CoPtNi4 (space group C2/m) by MACE-MPA-0 (machine-learned potential) → formation energy -0.04 eV per atom
monoclinic AlLa4Mg (space group C2/m) by DFT (r2SCAN) → energy above hull 44 meV/atom, cohesive energy 3.68 eV/atom, density 5.16 g/cm³
Ru6Ga5Sb (space group Immm) by DFT (r2SCAN) → absorption of a small sphere in water (400 to 700 nm) 14 μm²/μm³, absorption of a small sphere in water (700 to 1350 nm) 13 μm²/μm³
monoclinic Cu3F12RhTl2 (space group C2/m) by r²SCAN+U → mean Bader charge (Tl) 0.92 e, mean Bader charge (Cu) 1.46 e, mean Bader charge (Rh) 2.01 e, mean Bader charge (F) -0.68 e
CsLiCu2I4 (space group I222) by r²SCAN+rVV10 → energy above hull 73 meV/atom, cohesive energy 2.88 eV/atom, density 4.30 g/cm³, formation energy with spin-orbit coupling -0.804 eV/atom
rhombohedral AuBa2Si (space group R3m) by r²SCAN+rVV10 → volume 38.6 Å³ per atom
CsCl(110) [Pm-3m]/AgCuS(010) [Cmcm] stack by r²SCAN+rVV10 → work of separation 0.150 J/m², shortest distance across 3.34 Å, interface dipole -0.571 eV
tetragonal AlZnZr4 (space group I422) by DFT (r2SCAN) → quadrupole coupling size (Zn) 10.2 MHz, highest NQR line (Zn) 3.07 MHz, field gradient Vzz (Al) 1.67 ×10²¹ V/m², field gradient's asymmetry (Al) 0.00, quadrupole coupling size (Al) 5.90 MHz, highest NQR line (Al) 1.77 MHz
beta-O5V2, S_O defect, position 2e, fractional coordinates 0.68, 0.25, 0.0, with the crystal's decomposition phases as atomic reservoirs by r²SCAN+rVV10 with HSE06 band edges (remark: further charges may be stable) → formation energy with Fermi level at valence band top (charge +4) -4.28 eV, formation energy with Fermi level at valence band top (charge +3) -1.56 eV, formation energy with Fermi level at valence band top (charge +2) -0.11 eV, formation energy with Fermi level at valence band top (charge +1) 2.08 eV, formation energy with Fermi level at valence band top (charge 0) 4.44 eV
hexagonal Cs2I4O11 (space group P63), (10-10) slab by DFT (r2SCAN) → surface energy 0.28 J/m²
hexagonal BaGeO4Zn (space group P63) by DFT (r2SCAN) → elastic constant (C11) 119 GPa, elastic constant (C12) 71.3 GPa, elastic constant (C13) 51.1 GPa, elastic constant (C33) 112 GPa, elastic constant (C44) 33.7 GPa
orthorhombic GaPtScSi (space group Amm2) by DFT (r2SCAN) → mean Bader charge (Sc) 1.58 e, mean Bader charge (Pt) -1.76 e, mean Bader charge (Ga) 0.06 e, mean Bader charge (Si) 0.13 e
orthorhombic SnTi3 (space group Cmcm), (041) slab by DFT (r2SCAN) → work function 4.10 eV
monoclinic ordered GeTe0.5Se0.5 (space group Pm), v_Ge defect, Wyckoff site 1a, (x, y, z) = (0, 0, 0), atomic chemical potentials minimizing the defect formation energy by r²SCAN+rVV10 with HSE06 band edges (remark: Its formation energy is below zero at every Fermi level, so either the crystal takes up this defect in bulk, or a competing phase that would limit it isn't listed) → formation energy with Fermi level in mid gap -1.03 eV
orthorhombic MnO3Sr (space group C2221) by hybrid DFT (HSE06) → theoretical band gap 3.55 eV; vs expt.: MnO3Sr (4H hexagonal perovskite, P63/mmc): band gap 2.5 eV (film, UV-Vis transmission)
V6RuGa (space group Pm-3) by DFT (r2SCAN) → interband ε2 (0.5 eV) 106, interband ε2 (0.75 eV) 83, interband ε2 (1 eV) 70, interband ε2 (1.25 eV) 61, interband ε2 (1.5 eV) 46, interband ε2 (2 eV) 29
orthorhombic BeHfRb2Se4 (space group Fddd) by hybrid DFT (HSE06) → theoretical least direct gap 3.31 eV, theoretical band gap with spin-orbit coupling 3.29 eV, theoretical least direct gap with spin-orbit coupling 3.29 eV
orthorhombic AlSiYZn2 (space group Imm2) by DFT (PBEsol) → bulk modulus 94 GPa
C24H24O2S6 (space group P-1) by r²SCAN+rVV10 → nearest neighbours (C–H) 1.08 Å, nearest neighbours (C–O) 1.21 Å, nearest neighbours (C–C) 1.38 Å, nearest neighbours (C–S) 1.72 Å
monoclinic AuZn5 (space group Cm) by DFT (r2SCAN) → electrons per atom (filled shells, Au 5d) 9.8, band centre from the Fermi level (filled shells, Au 5d) -5.47 eV, electrons per atom (filled shells, Zn 3d) 10, band centre from the Fermi level (filled shells, Zn 3d) -8.02 eV
rhombohedral ordered Cd0.2Hg0.6Zn0.2S (space group R3m), external pressure of 2 GPa by DFT (PBEsol) (remark: without LO-TO splitting) → highest zone-center phonon 331 cm⁻¹
Zn2InAl2 (space group I4/mmm) by DFT (r2SCAN) → interband ε2 (3 eV) 12, interband ε2 (5 eV) 1.8
orthorhombic BaCuS3Sc (space group Cmcm), v_Cu defect by DD-RSH-CAM (remark: further charges may be stable) → transition level above valence band (+1/-1) 0.20 eV, transition level below conduction band (+1/-1) 2.05 eV
TiVGaC (space group P63/mmc), random alloy by DFT (r2SCAN) → mean nearest neighbour distances (Ti–C) 2.09 Å, mean nearest neighbour distances (V–C) 2.03 Å